According to r2SCAN, tetragonal InNbZn2 (space group P4/mmm) has an E_form of -0.1 eV atom⁻¹. At the r2SCAN level, tetragonal Mo5TaV4 (space group P4/mmm) shows a modulus of rigidity (G) of 63.7 GPa, an elastic modulus (E) of 175 GPa, a Poisson's ratio ν of 0.38, a mass density of 9.71 g cm⁻³, a bulk modulus of 237 GPa and a universal elastic anisotropy index of 1.5. According to r²SCAN+rVV10, monoclinic I2O18S5 (space group C2/c) has a shortest S–O bond length of 1.42 Å and a shortest I–O bond length of 1.99 Å. At the r²SCAN+rVV10 level, orthorhombic CoCsHoSe3 (space group Cmcm) (remark: 4f levels left out) shows an energy above the convex hull of 0.0 meV/atom, a mass density of 5.69 g cm⁻³ and a net moment of the non-4f electrons of 0.00 μB per formula unit. According to r2SCAN, tetragonal NiPd4Pt3 (space group I4/mmm) has a DOS at the Fermi level (SOC included) of 1.11 per eV per atom. At the r²SCAN+rVV10 level, suredaite (PbS3Sn) shows an electron m* (∥ b) of 0.35 m_0, a conduction-band effective mass along c of 0.46 m_0 and an effective electron mass in the a direction of 5.4 m_0. At the r²SCAN shifted to the HSE06 gap level, monoclinic AgCuGeSe3 (space group Cc) shows a computed absorption onset energy minus bandgap of 0.00 eV, a direct-transition absorption onset at α = 10 × 10⁴ cm⁻¹ of 0.92 eV, an absorption coefficient at 589 nm from direct transitions of 26 per μm and an ideal solar cell efficiency for a 0.5 μm thick absorber with direct absorption only of 12.4 %. Measurements on Co2Si (Pnma) find a volume of 10.89 Å³/atom (diffraction). According to HSE06, cubic Co2Si (dicobalt silicide) (space group Fm-3m) has a V/N of 12 Å^3/atom. According to r2SCAN, tetragonal AuPt2W (space group P4/mmm) has a reflectance dip wavelength of 520 nm and a reflectivity at the dip wavelength of 56 %. At the r2SCAN level, tetragonal CeSnTl2 (space group P4/mmm) shows a Ce 5d orbital occupancy per atom of 2.3, an occupied Ce 5d band center relative to the Fermi level of -2.39 eV, a Ce 4f orbital occupancy per atom of 1.2, an occupied Ce 4f band center relative to the Fermi level of -0.50 eV, a Tl 6s orbital occupancy per atom of 1.4 and an occupied Tl 6s band center relative to the Fermi level of -6.30 eV. At the r2SCAN level, tetragonal FeMgNNi2 (space group P4/mmm) shows a density of states within about 0.2 eV of the Fermi energy of 0.408 states/eV per atom, a DOS spin polarization near E_F of -22.20 % and a maximum atom-resolved spin moment of 2.468 μB. According to r²SCAN+U, monoclinic Ge2MgO6V (space group P2_1/c) has a K/G of 2.17, a longitudinal sound velocity of 6.60 km/s, a shear wave velocity of 3.53 km/s, a Debye-averaged speed of sound of 3.94 km/s, a T_D of 518 K and a glass limit of κ_lat of 1.5 W/m-K.